DFT results

Crystal, Symmetry, System, measured, Method, Remark, Result
KCeGaS4, P2_1/m, -, -, r2SCAN+rVV10, -, electron density-of-states effective mass 24 m₀; effective conduction band density of states (300 K) 3e+21 cm^-3; energy difference between the first and second conduction bands 0.00 eV; effective mass (holes) 0.61 m₀; DOS effective mass m*_DOS (holes) 1.0 m₀; VB effective density of states at room temperature 2.6e+19 cm^-3
CaLaAuGa, F-43m, -, -, PET-OMat-S (machine-learned potential), -, softest optical mode frequency at q = 0 (negative if unstable) 57.75 cm^-1
Mg5ZnO6, C2/m, -, -, evGW0 from r2SCAN, -, minimum direct band gap (evGW0) 7.51 eV
Hf3Zn2Al, P4/mmm, -, -, r2SCAN, -, N(EF) with SOC 0.55 per eV per atom; SOC-corrected cohesive energy 4.36 eV per atom
CaMn2O4, Cmcm, -, -, r2SCAN+U, -, CBM effective mass 0.78 m₀
Ba4GdSbO8, Cmmm, -, -, r2SCAN, -, average gadolinium spin moment with its induced spin polarisation included 7 μ_B
Cd2Pb, Fm-3m, on the lattice of Mg2Pb, -, PBEsol, -, N(E) within ~0.2 eV of EF 0.292 states/eV per atom; mean carrier speed at the Fermi energy 10.15 10⁵ m/s
CaZn3O4, Cm, "Zn interstitial, in the growth that favours it most", -, r2SCAN with HSE06 band edges, further charges may be stable, formation energy at the VBM for charge state +2 -3.52 eV; formation energy at the VBM for charge state 0 2.31 eV
orthorhombic SiSe2, -, "B-on-Si substitution, in the growth that favours it most", -, r2SCAN+rVV10 with HSE06 band edges, -, formation energy at the VBM for charge state +1 1.64 eV; formation energy at the VBM for charge state 0 1.03 eV; formation energy at the VBM for charge state -1 1.93 eV
3C-SiC, -, O-on-C substitution neighboring the C vacancy, -, r2SCAN, -, (4+/3+) charge transition level above the VBM -0.12 eV; (3+/2+) charge transition level above the VBM 0.06 eV; (2+/+) charge transition level above the VBM 0.95 eV; (+/0) charge transition level above the VBM 1.42 eV
Hf2Ta2C3N, Pmmm, -, -, BEEF-vdW, -, calculated band-gap energy 0.00 eV
LaAgN, P4/nmm, -, -, PBEsol, -, V/N 22.2 A^3/atom
Cd7S3Se2Te2, Imm2, "Sb-on-Te substitution, 1 in 4", -, mTASK, doubtful, net spin magnetic moment per cell 0.153 μ_B; highest spin magnetic moment among all atomic sites 0.037 μ_B
C12H8CdN10S2, Aea2, -, -, r2SCAN+rVV10, -, max. phonon frequency 3261 cm^-1; average phonon wavenumber 949 cm^-1; Debye temperature from the mean lattice vibrational frequency 1820 K; largest frequency gap in the phonon band structure 1058 cm^-1; vibrational zero-point energy 176.5 meV/atom; specific heat cv at 298 K 0.770 J g⁻¹ K⁻¹
EuI2, Pbca, -, -, r2SCAN+rVV10, -, max. phonon frequency 133 cm^-1; highest LO phonon frequency at Γ 133 cm^-1; average phonon wavenumber 73 cm^-1; Debye temperature from the mean lattice vibrational frequency 140 K; largest frequency gap in the phonon band structure 0 cm^-1; vibrational zero-point energy 13.6 meV/atom
Ce2BiI2, R-3m, -, -, r2SCAN+rVV10, -, enthalpy of formation -1.40 eV per atom
GePb2Te3, P-3m1, -, -, r2SCAN, -, softest optical mode frequency at q = 0 (negative if unstable) -56.03 cm^-1
permingeatite (Cu3SbSe4), -, -, volume = 22.59 Å³/atom (diffraction), r2SCAN+rVV10, -, V/N 22.3 A^3/atom
RuCo3(10-10) surface, P-3m1, 8.9 Å film, -, PBEsol, -, surface energy per unit area 2.57 J/m^2
ordered Mg0.5Zn0.5S, Cm, -, -, r2SCAN shifted to the HSE06 gap, -, "refractive index (589 nm, 13° from c) 2.18; n (E ∥ b, λ = 589 nm) 2.19; refractive index at 589 nm for light polarized at 15° to a 2.20"
In4SbAs3, P-43m, -, -, r2SCAN+rVV10, -, frequency-pressure slope of the highest phonon mode 6.2 cm-1/GPa; mode Grüneisen parameter of the highest-frequency phonon 1.66; minimum Grüneisen coefficient of vibrational modes with wavenumbers of at least 50 cm-1 0.97; bulk modulus B 56 GPa
"melt-quenched amorphous O-Al-Hf (25 at.% Al and 12.5 at.% Hf, balance O)", -, "As-on-Al substitution, mean over sites", -, HSE06, this method missed its lab check; a learned potential made the glass, vertical transition level (0 → +1) relative to the valence band maximum 0.12 eV; vertical (Franck–Condon) 0 → +1 transition level below the CBM 5.56 eV; vertical transition level (-1 → 0) relative to the valence band maximum 2.10 eV; vertical (Franck–Condon) -1 → 0 transition level below the CBM 3.63 eV
ordered Ga0.25Al0.75As, P-43m, -, -, r2SCAN, -, highest polar LO phonon frequency 395 cm^-1
BaAg2HfF8, P2/m, -, -, r2SCAN shifted to the HSE06 gap, -, "refractive index (589 nm, 42° from c) 1.56; n (E ∥ b, λ = 589 nm) 1.59; refractive index at 589 nm for light polarized at 48° to a 1.60"